AlGaN$_{2}$ (100) [wurtzite (11-20)] covered by TiH$_{2}$ (101), coincidence cell 4 / r2SCAN+rVV10 with HSE06 band edges (remark: this method failed a lab check: a barrier's change between two metals on one substrate) / barrier height Φ$_{Bn}$: 1.89 eV / barrier height Φ$_{Bp}$: 2.50 eV
BaLaAgTeS$_{2}$ [Cmcm], mobile electrons / HSE06 + spin-orbit coupling / absolute Seebeck coefficient S(T = 300 K) at doping level N = 1e+18 cm⁻³: -496 uV/K / absolute Seebeck coefficient S(T = 300 K) at doping level N = 1e+19 cm⁻³: -299 uV/K / absolute Seebeck coefficient S(T = 300 K) at doping level N = 1e+20 cm⁻³: -118 uV/K / absolute Seebeck coefficient S(T = 300 K) at doping level N = 1e+21 cm⁻³: -24 uV/K
TmFe₂B₂ [I4/mmm] / DFT-r2SCAN / Tm 5d PDOS at E$_{F}$ (states/eV/Tm atom): 0.28 / Fe 3d PDOS at E$_{F}$ (states/eV/Fe atom): 0.36 / B 2p PDOS at E$_{F}$ (states/eV/B atom): 0.20
Ra$_{2}$CuBr$_{6}$ [P2$_{1}$/c] / r2SCAN+U+rVV10 / E$_{hull}$: 19 meV atom⁻¹ / density ρ: 5.55 g/cc / DFT+SOC formation energy: -1.800 eV per atom
Li$_{2}$BaTiS$_{4}$ [I-42m] / DFT-r2SCAN / average electron effective mass: 3.00 m0
Zr$_{3}$Fe$_{2}$In$_{3}$ [P-62m] / r2SCAN + spin-orbit coupling / spin magnetisation: 0.18 T
spinel CdCr2Se4 [Fd-3m], at 300 K / DFT-r2SCAN / median phonon mean free path for heat conduction: 150 nm / median speed of heat-carrying phonons: 2.2 km/s / median τ$_{ph}$ (heat carriers): 47 ps
NbHfTaC$_{3}$ [Imm2] / DFT-r2SCAN / electron-phonon coupling parameter: 0.692 / electron MFP at 300 K: 4.839 nm
Na2SrPuBr8 [P2/m] / r2SCAN+rVV10 / first-neighbor distance r(Pu–Br): 2.75 Å / first-neighbor distance r(Na–Br): 2.82 Å / first-neighbor distance r(Sr–Br): 2.92 Å
amorphous Al$_{0.7}$Hf$_{0.22}$Si$_{0.08}$O$_{0.931}$N$_{0.479}$ / r2SCAN+rVV10 (remark: a learned potential made the glass; this method failed its lab check; its conductivities tend to be low) / κ$_{AF}$ at 300 K: 1.03 W/mK / 300 K thermal diffusivity: 0.430 mm²/s
Sc$_{3}$GeO [Pm-3m] / vdW-DF3-opt2 / min. optical phonon freq. at Γ (imag. as negative): 130.2 cm-1
La$_{2}$Pd$_{4}$Sn$_{3}$Ge [P-4m2] / DFT-r2SCAN / La 5d PDOS at E$_{F}$ (states/eV/La atom): 0.83 / La 4f PDOS at E$_{F}$ (states/eV/La atom): 0.10 / Pd 4d PDOS at E$_{F}$ (states/eV/Pd atom): 0.28 / Sn 5s PDOS at E$_{F}$ (states/eV/Sn atom): 0.049 / Sn 5p PDOS at E$_{F}$ (states/eV/Sn atom): 0.54 / Ge 4s PDOS at E$_{F}$ (states/eV/Ge atom): 0.075
Pt3Bi4 [C2/m] / DFT-r2SCAN / shear elastic modulus: 28.0 GPa / Young's modulus: 75.4 GPa / Poisson's coefficient ν: 0.35 / density ρ: 13.5 g/cc / bulk modulus of elasticity: 80.9 GPa / A$_{U}$: 0.46
Ca2Pd [I4/mcm] / DFT-r2SCAN / L* (CIELAB colour): 84 / CIE 1976 a* coordinate: 1 / color parameter b*: 22 / metric chroma C*$_{ab}$: 22
NiCo2Te4 [I41/amd], neutral Co vacancy, 28-atom cell, from the pure elements / revTPSS (remark: doubtful: it includes the strain energy of another functional's geometry) / E$_{f}$: 1.30 eV
alpha-cobalt [P6$_{3}$/mmc] / DFT-r2SCAN / V/N: 10.6 Å^3/atom; vs measured: volume 11.08 Å³/atom (diffraction)
NaCaMgInBr$_{6}$ [R3] / MACE-MPA-0 (machine-learned potential) / min. optical phonon freq. at Γ (imag. as negative): 40.98 cm-1
Nb$_{3}$TeI$_{7}$ [P3m1], free-standing 2D crystal, 2 layers / TM (remark: doubtful) / E$_{vac}$ − E$_{VBM}$: 4.25 eV
BaPbOsO6 [P312] / r2SCAN shifted to the HSE06 gap / RI at 589 nm (polarization ⊥ c): 0.16 / refractive index along the c axis at 589 nm: 2.55
LaMg2Ag2 [I4/mmm] / DFT-r2SCAN / B$_{0}$: 56 GPa
W6O15N [Pm] / DFT-PBEsol / calculated energy gap: 0.00 eV
NbMnSn$_{4}$ [P6$_{2}$22] / r2SCAN + spin-orbit coupling / orbital magnetic moment of niobium with spins along c: 0.001 Bohr magnetons / m$_{L}$(Nb) with spins along the a direction: 0.006 Bohr magnetons
AgIn$_{3}$P$_{2}$Se$_{2}$ [P-4m2] / r2SCAN+rVV10 with HSE06 band edges / p-type Fermi-level pinning energy relative to the valence band maximum: 0.45 eV / n-type doping limit below the CBM: -0.07 eV
Cu$_{2}$ScGaO$_{4}$ [P-3m1], at 600 K / DFT-r2SCAN / frequency at 50% cumulative lattice thermal conductivity for 100 nm grains: 120 cm-1 / frequency at 90% cumulative lattice thermal conductivity for 100 nm grains: 347 cm-1